Au$_{3}$GaAl$_{2}$ (space group P2$_{1}$/m) was studied in r2SCAN, where its electronic density of states N(E$_{F}$) with SO coupling equals 0.24 per eV per atom.
Within r2SCAN, CrMn2CoN (space group P4/mmm) is found to have a magnetic moment of 1.19 Bohr magnetons per atom.
C6H18F4O2P2Si (space group P21/c) was studied in r2SCAN+rVV10, where its formation energy relative to the convex hull equals 0.0 meV per atom, its crystal binding energy relative to isolated atoms equals 4.23 eV/atom and its crystallographic density D$_{x}$ equals 1.65 g/cc.
Within r2SCAN, Sc$_{3}$RuC$_{4}$ (space group Immm) is found to have a magnetic moment of 0.00 Bohr magnetons per atom.
Within r2SCAN, Fr$_{2}$RbZnF$_{6}$ (space group Fm-3m) is found to have an ε$_{2}$^inter(3 eV) of 0.04 and an ε$_{2}$^inter(5 eV) of 0.00.
Within rev-vdW-DF2, D03 Fe$_{3}$Si is found to have a shear modulus (isotropic average) of 102 GPa, a polycrystalline Young's modulus E of 266 GPa, an isotropic Poisson ratio ν of 0.304, an elastic modulus C$_{11}$ of 304 GPa, an elastic modulus C$_{12}$ of 187 GPa and an elastic modulus C$_{13}$ of 187 GPa. Experimentally, it has a shear modulus of 88 GPa (experimental value quoted from Rausch and Kayser), a Young's modulus of 200 GPa (polycrystal, 293 K, flexural resonance), a C11 of 232 GPa (single crystal, 293 K, ultrasonic) and a C12 of 156 GPa (single crystal, 293 K, ultrasonic).
Bi$_{2}$OS$_{2}$ (space group P4/nmm) was studied in HSE06, where its calculated direct band gap equals 1.28 eV. In the lab, Bi2OS2 (P4/nmm) shows an optical gap of 0.99 eV (from a Tauc plot that assumes a direct transition, at an unstated temperature, by diffuse reflectance, on a powder).
BaBi$_{2}$Al$_{2}$O$_{7}$ (space group R32) (uniaxial [0001] strain of -2%) was studied in M06-2X, where its calculated electronic band gap equals 7.35 eV.
Conduction electrons in Cs$_{2}$RbBiF$_{6}$ (space group Fm-3m) was studied in HSE06+SOC (remark: The electrons are so heavy that they may hop rather than move in bands, which the calculation assumes), where its (S²σ/τ)_max at room temperature equals 16 ×10¹⁰ W/(m K² s), its (S²σ/τ)_max at T = 600 K equals 16 ×10¹⁰ W/(m K² s) and its (S²σ/τ)_max at T = 900 K equals 13 ×10¹⁰ W/(m K² s).
CoPSe(010) (space group Pca2$_{1}$) (film thickness 11.1 Å) was studied in r2SCAN, where its surface EA equals 4.65 eV.
Zn2Pb3Te5 (space group I-4m2) was studied in PET-OMAD-S+D3(BJ) (machine-learned potential), where its lowest zone-centre optic mode frequency (negative when imaginary) equals -32.07 cm^-1.
Within r2SCAN, Zr$_{2}$TiAu (space group P4/mmm) (biaxially strained by -1.6% in the (100) plane) is found to have a lowest zone-centre optic mode frequency (negative when imaginary) of 90.11 cm^-1.
Within PBEsol, MgZn$_{2}$WN$_{4}$ (space group I-42m) is found to have a bulk modulus B$_{0}$ of 151 GPa.
RbNiCl3 (space group P63/mmc) was studied in r2SCAN+U, where its shear modulus G equals 6.8 GPa, its Young's modulus (Y) equals 18.3 GPa, its Poisson ratio equals 0.35, its crystallographic density D$_{x}$ equals 3.31 g/cc, its K equals 20.1 GPa and its universal elastic anisotropy index equals 11.
Sc$_{8}$CP$_{3}$S$_{4}$ (space group R-3m) was studied in r2SCAN, where its average Sc Bader charge equals 1.71 e, its average C Bader charge equals -2.23 e, its average P Bader charge equals -1.84 e and its average S Bader charge equals -1.48 e.
Within a search for surface states (r2SCAN), Dy$_{2}$TeS$_{2}$ (space group Immm) (remark: may differ on a face or cut of like energy; 4f levels left out) is found to have a calculated extension of empty surface states into the gap from the conduction band edge of 0.00 eV, a calculated energy by which filled surface states extend into the bandgap of 0.00 eV and a calculated portion of the bandgap spanned by surface states of 0.00 eV.